Experimental results

## HfZn2 (Fd-3m, Z = 8, diffraction)
Measured results
volume of the conventional unit cell: 392 Å³

## Mg12Nd (ThMn12 type, I4/mmm, 26 atoms per cell)
Measured results
volume of the conventional unit cell: 630 Å³